First-principles data

Measurements on CsAu (Pm-3m) at ambient pressure find a volume of 38.71 Å³/atom (diffraction). rev-vdW-DF2 predicts that the Cs-Au compound CsAu (space group Pm-3m, no. 221) (2 GPa) has a mean atomic volume of 35.5 Å³/atom.

r2SCAN+rVV10 gives Ag4CuCl7 (space group Cm) a mean atomic volume of 20.6 Å³/atom.

r2SCAN gives TaV4Al3 (space group Pmmm) a mean atomic volume of 14.9 Å³/atom.

r2SCAN predicts that MgIrB (space group P-6m2) has a mean atomic volume of 14.2 Å³/atom.

PBEsol predicts that the La-Zn-Al-Ga compound La2Zn2AlGa (space group Cm, no. 8) has a mean atomic volume of 21.8 Å³/atom.

r2SCAN+rVV10 predicts that the mercury beryllium sulfide Hg3BeS4 (space group I-42m, no. 121) has a mean atomic volume of 22.1 Å³/atom.

PET-OMat-S (machine-learned potential) gives the hafnium titanium molybdenum silicide Hf2Ti3MoSi4 (space group Pm, no. 6) a mean atomic volume of 16.1 Å³/atom.

When Ru2Ge3 (P-4c2) at ambient pressure is measured, the volume is 14.76 Å³/atom (diffraction). HSE06 gives tetragonal Ru2Ge3 (3 GPa) a mean atomic volume of 14.8 Å³/atom.

r2SCAN gives ilmenite MnCoO3 a mean atomic volume of 9.5 Å³/atom.

Experiment gives UO3 (Pm-3m) a volume of 18.06 Å³/atom (diffraction). r2SCAN+U predicts that UO3 (space group Pm-3m) has a mean atomic volume of 17.8 Å³/atom.

r2SCAN gives the lithium scandium rhodium hydride LiScRhH6 (space group F-43m, no. 216) a mean atomic volume of 7.9 Å³/atom.

In experiments on Al2O3 (C2/m), the volume is 9.37 Å³/atom (diffraction). r2SCAN gives theta-Al2O3 a mean atomic volume of 9.4 Å³/atom.